Crystal  Space group  System  Functional  Result  experiment
cubic Y3AlBr3  Pm-3m  element: Y  PBEsol, harmonic  ω_upper/ω_lower for the first phonon band gap (PBEsol, 1 if none) 1.63; harmonic ZPVE at the GGA-PBEsol level 26.3 meV/atom; vibrational entropy at 298 K (PBEsol) 273.7 J/(mol K); PBEsol yttrium phonon band center 130 cm^-1; PBEsol average force constant of yttrium 102 N/m; 1D u_rms (Y, 0 K, PBEsol) 0.0413 Å  -
trigonal PtBi2 (platinum dibismuthide)  P-3m1  -  PBEsol with the coupling to phonons  Sommerfeld coefficient 9.20 mJ/(mol K²)  PtBi2 (Pa-3): Sommerfeld coefficient 2.001 mJ/(mol K²) (by relaxation calorimetry, on a single crystal)
zinc-blende indium arsenide (InAs)  -  at 3 GPa  DFT-PBEsol  mean coefficient of linear thermal expansion at T = 300 K 2.295 ×10⁻⁶ K⁻¹; Grüneisen parameter at 300 K 0.331; isobaric heat capacity at 300 K 47.28 J/(mol K); 298.15 K entropy 77.38 J/(mol K)  InAs (F-43m) at ambient pressure: Grüneisen parameter 0.57 (high-temperature value, thermal expansion), heat capacity 47.8 J/(mol K) (300 K), standard entropy 75.7 J/(mol K) (single crystal, 298 K); InAs (zincblende, F-43m) at ambient pressure: linear thermal expansion coefficient 4.5 10⁻⁶/K (300 K)
cubic NaI (sodium iodide)  Fm-3m  at 2 GPa  DFT-PBE  mean coefficient of linear thermal expansion at T = 300 K 28.68 ×10⁻⁶ K⁻¹; Grüneisen parameter at 300 K 1.612; isobaric heat capacity at 300 K 50.74 J/(mol K); 298.15 K entropy 92.36 J/(mol K)  NaI (Fm-3m) at ambient pressure: linear thermal expansion coefficient 45.5 10⁻⁶/K (300 K), Grüneisen parameter 1.74, heat capacity 52.1 J/(mol K) (298 K), standard entropy 98.5 J/(mol K) (298 K)
orthorhombic NaHgAs  Pbcm  element: Na  r2SCAN+rVV10, harmonic  upper-to-lower edge frequency ratio of the lowest phonon band gap (r2SCAN, 1 if no gap) 1.16; r2SCAN ZPE 20.4 meV/atom; r2SCAN phonon entropy S_ph(298 K) 142.2 J/(mol K); r2SCAN Na-projected mean phonon frequency ⟨ω⟩ 125 cm^-1; average force constant of the Na atoms from the r2SCAN meta-GGA 25 N/m  -
Cs2SnAs2  Ibam  temperature: 600  self-consistent phonons (a learned potential corrected by r2SCAN+rVV10, on DFT's structure as the potential relaxed it when warm)  static frequency of the softest supercell mode at 600 K from SCPH with an r2SCAN-corrected MLIP 5 cm^-1; SCPH static frequency of the lowest cell-doubling phonon at 600 K with an r2SCAN-corrected MLIP 8 cm^-1; static ω(Γ) of the lowest optical branch at T = 600 K (SCPH, ML potential corrected to r2SCAN) 36 cm^-1; anharmonicity measure σ at 600 K from SCPH with an r2SCAN+rVV10-corrected potential 0.32; vibrational free energy F_vib at T = 600 K (SCPH, r²SCAN-corrected ML potential) -256.4 meV/atom; S_vib (600 K, SCPH, r2SCAN-corrected MLIP) 331.5 J/(mol K)  -
cubic HfPdPb  F-43m  -  DFT-PBEsol  lowest optical phonon frequency at Γ (imaginary shown as negative) 127.7 cm^-1; mean coefficient of linear thermal expansion at T = 300 K 8.504 ×10⁻⁶ K⁻¹; Grüneisen parameter at 300 K 1.730; isobaric heat capacity at 300 K 73.35 J/(mol K); 298.15 K entropy 119.64 J/(mol K); n_e − n_o 0.000  -
orthorhombic ScNiSi2  Cmcm  element: Ni  r2SCAN, harmonic  upper-to-lower edge frequency ratio of the lowest phonon band gap (r2SCAN, 1 if no gap) 1.14; r2SCAN ZPE 47.6 meV/atom; r2SCAN phonon entropy S_ph(298 K) 95.6 J/(mol K); r2SCAN Ni-projected mean phonon frequency ⟨ω⟩ 216 cm^-1; average force constant of the Ni atoms from the r2SCAN meta-GGA 193 N/m; RMS displacement of Ni along one axis at 0 K (r2SCAN) 0.0403 Å  -
fluorite-type LuH2  Fm-3m  -  DFT-PBEsol  mean coefficient of linear thermal expansion at T = 300 K 5.714 ×10⁻⁶ K⁻¹; Grüneisen parameter at 300 K 0.967; isobaric heat capacity at 300 K 32.31 J/(mol K); 298.15 K entropy 43.83 J/(mol K)  -
Ba2La2Sb3  I213  -  a learned potential, quasi-harmonic to first order, at constant pressure, on a structure that the potential relaxed and DFT didn't  MLIP-predicted specific heat at constant pressure at 300 K 174.3 J/(mol K)  -
orthorhombic La3HgN  Imma  -  PET-MAD, harmonic (on a structure that the potential relaxed and DFT didn't)  edge ratio ν_high/ν_low of the lowest-lying vibrational band gap predicted by an ML potential (1 for a gapless spectrum) 1.26; E_ZP (ML potential) 21.5 meV/atom; vibrational entropy at 298 K from a machine-learning potential 232.0 J/(mol K); lattice specific heat C_v at 298 K (harmonic phonons, ML potential) 120.0 J/(mol K)  -
rhombohedral CaAgI3  R-3c  temperature: 300  self-consistent phonons (a learned potential corrected by PBEsol, on DFT's structure as the potential relaxed it when warm)  vibrational entropy at 300 K (SCPH, PBEsol-corrected ML potential) 272.0 J/(mol K)  -
AlB2-type NbB2  P6/mmm  at 2 GPa  DFT-PBEsol  298.15 K entropy 38.55 J/(mol K)  NbB2 (P6/mmm) at ambient pressure: standard entropy 37.7 J/(mol K) (298 K)
tetragonal BaHoCu2O5  P4/mmm  -  PBEsol, harmonic  ω_upper/ω_lower for the first phonon band gap (PBEsol, 1 if none) 1; harmonic ZPVE at the GGA-PBEsol level 50.7 meV/atom; vibrational entropy at 298 K (PBEsol) 217.8 J/(mol K)  -
cubic Li (lithium)  Im-3m  -  PET-OMAD-S (machine-learned potential)  mean coefficient of linear thermal expansion at T = 300 K 38.84 ×10⁻⁶ K⁻¹; Grüneisen parameter at 300 K 0.828; isobaric heat capacity at 300 K 23.39 J/(mol K); 298.15 K entropy 28.07 J/(mol K)  linear thermal expansion coefficient 46 10⁻⁶/K (293 K, recommended value), Grüneisen parameter 0.95 (295 K, from measured thermal expansion and compressibility), heat capacity 24.77 J/(mol K) (298.15 K), standard entropy 6.75 cal/(mol K) (bcc)
rhombohedral MgZnSSe  R3m  -  PET-OMAD-S (machine-learned potential)  lowest optical phonon frequency at Γ (imaginary shown as negative) 54.44 cm^-1; mean coefficient of linear thermal expansion at T = 300 K 7.263 ×10⁻⁶ K⁻¹; Grüneisen parameter at 300 K 0.740; isobaric heat capacity at 300 K 91.76 J/(mol K); 298.15 K entropy 126.40 J/(mol K)  -